What is the electron affinity of K? It is 0.50 eV.

Ca has an electron affinity of 0.025 eV.

The electron affinity of Sc is 0.18 eV.

Tables give the electron affinity of Ti as 0.076 eV.